crystal; symmetry; measured; theory; remark; result
zinc-blende ZnS; F-43m, cubic; volume = 19.84 Å³/atom (diffraction); GGA-PBE; -; cell volume per atom 20.2 Å^3/atom
WSeBr4; Cc, monoclinic; -; DD-r²SCANH with spin-orbit coupling; -; calculated band gap E_g 2.20 eV
Tl2ZnTe2; Ibam, orthorhombic; -; r²SCAN+rVV10; -; static k value 24.9
Ag3Au; Fm-3m, cubic; -; GGA-PBEsol; -; "average DOS within approximately ±0.2 eV of the Fermi level 0.271 states/eV per atom; ⟨v_F⟩ 12.82 10⁵ m/s; second-order elastic constant C11 119.4 GPa; second-order elastic constant C12 132.4 GPa; second-order elastic constant C44 71.24 GPa"
Pd2PbSb; P-6m2, hexagonal; -; r²SCAN; -; calculated band gap E_g 0.00 eV
Ta2BS2; P-3m1, trigonal; -; r²SCAN; -; signed distance to the hull of all other phases (positive above) 45 meV per atom
cubic antiperovskite Sr3NBi; -; a = 5.207 Å (Guinier powder XRD); GGA-PBEsol; -; "a 5.179 Å; density 5.806 g/cm3; average nearest-neighbor distance ⟨d_NN⟩ 2.804 Å; mean nearest-neighbour (NN) distance of strontium for a coordination number of 2 2.590 Å"
Fe11CoPt4; P-4m2; -; r²SCAN; -; "density 11.62 g/cm3; signed distance to the hull of all other phases (positive above) 38 meV per atom; cohesive energy 5.11 eV per atom; electronic DOS g(E_F) 0.44 per eV per atom"
LiBaAs; P-6m2, hexagonal; -; GW (G₀W₀@PBE); -; calculated band gap E_g 1.14 eV
Cu6Sb; P4/mmm, tetragonal; Cu6Sb (horsfordite): density = 8.812 g/cm³; r²SCAN; -; "density 8.59 g/cm3; cohesive energy 3.61 eV per atom; electronic DOS g(E_F) 0.321 per eV per atom"
AlInP2; P-4m2, tetragonal; -; PW91; doubtful: it includes the strain energy of another functional's geometry; alloy formation enthalpy from the F-43m parent compounds InP and AlP 14.99 meV per atom
NaSiBO4; Pca2_1, orthorhombic; -; r²SCAN; -; "density 2.81 g/cm3; signed distance to the hull of all other phases (positive above) 7 meV per atom; cohesive energy 6.05 eV per atom"